Sn (space group P-62m) by DFT (PBEsol) => volume per atom 26.3 Å³ per atom; vs experiment: Sn (I41/amd): volume = 27.06 Å³/atom (298 K, diffraction)
Ti4C3Bi (space group R-3m) by DFT (r2SCAN) => volume per atom 13.1 Å³ per atom